Compound; Space group; experiment; Method; Slope of ln(magnetic moment) vs. ln(volume); Bulk modulus [GPa]
VFe; Pm-3m; bulk modulus 176 GPa (ultrasonic pulse-echo); r2SCAN; 2.63; 111
VZn₇; Fm3̄m, cubic; -; r2SCAN; 4.58; 85.6
CrZr3Se8; R-3m; -; r2SCAN+rVV10; 0.23; 30.2
CrNi3Pt4; I4/mmm; -; r2SCAN; 1.80; 215